DyOs2SiC [Cmcm] by r²SCAN => volume 15.1 Å³ per atom
Ba6Cd2In [No. 69] by LDA => volume 41.4 Å³ per atom
Nb2Se2IBr [Imm2] by r2SCAN+rVV10 => volume 25.0 Å³ per atom
IrMn4Ni [No. 123] by r²SCAN => volume 13.5 Å³ per atom
LaCrO3 [Pm-3m] by r2SCAN+U => volume 11.6 Å³ per atom; vs measured: volume 11.86 Å³/atom (diffraction)
Ta3Mo2Fe [P4/mmm] by r²SCAN => volume 16.0 Å³ per atom
CaIn2LaMg2 [No. 164] by r²SCAN => volume 27.9 Å³ per atom
tantalum dioxychloride [No. 63] by HSE => volume 19.7 Å³ per atom
CuY2Zn3 [No. 25] by r²SCAN => volume 19.5 Å³ per atom
Ag2Fr2S4Ti [No. 132] by r2SCAN+rVV10 => volume 28.1 Å³ per atom
Cd2PoS [No. 122] by rSCAN => volume 31.3 Å³ per atom
Fe [Fm-3m], at 5 GPa by MEAM (force field) => volume 11.5 Å³ per atom; vs measured: Fe (Fm-3m) at ambient pressure: volume 11.58 Å³/atom (diffraction)
Os2SSb2Te [No. 2], -3.6% [010] uniaxial strain by MACE-MPA-0+D3(BJ) (machine-learned potential) => volume 19.9 Å³ per atom
copper silver selenide [No. 8] by r2SCAN+rVV10 => volume 20.1 Å³ per atom; vs measured: AgCuSe (Pmmn): volume 17.57 Å³/atom (diffraction)
Rb2SrZn2S4 [C2/m] by r²SCAN => volume 26.6 Å³ per atom
H2SSeSi [No. 1] by r2SCAN+rVV10 => volume 18.1 Å³ per atom
AgCl6DyPb [No. 163] by r2SCAN+rVV10 => volume 27.9 Å³ per atom
CsRbAgSb [P21/m] by r²SCAN => volume 40.2 Å³ per atom
FeSi [Pm-3m] by TM => volume 10.2 Å³ per atom
YZn3 [No. 221] by SCAN => volume 18.7 Å³ per atom; vs measured: YZn3 (Pnma): volume 18.62 Å³/atom (diffraction)
Nb7Mo [I4/mmm] by r²SCAN => volume 17.7 Å³ per atom
GeIn2Sr5 [No. 140] by r²SCAN => volume 37.1 Å³ per atom
LaYIn6 [P-6m2] by r²SCAN => volume 25.9 Å³ per atom
PbPd2 [No. 194], under biaxial strain of +2% in the (0001) plane by EAM (force field) => volume 20.1 Å³ per atom
AlHf5 [No. 65] by r2SCAN-L => volume 21.0 Å³ per atom
GeMoSi [No. 153] by GGA-PBEsol => volume 14.0 Å³ per atom
Ag2BaSb2 [No. 129] by r2SCAN+rVV10 => volume 26.8 Å³ per atom
BiCa3P [No. 167] by r2SCAN+rVV10 => volume 31.0 Å³ per atom
In4Sr [No. 139] by r²SCAN => volume 29.2 Å³ per atom
cubic calcium metasilicate perovskite by vdW-DF3-opt1 => volume 9.2 Å³ per atom; vs measured: CaSiO3 (P-1): volume 12.56 Å³/atom (diffraction)
Bi2Pt3Se2 [No. 12] by r²SCAN => volume 23.1 Å³ per atom
CuIn4Ti5 [No. 123] by r²SCAN => volume 18.1 Å³ per atom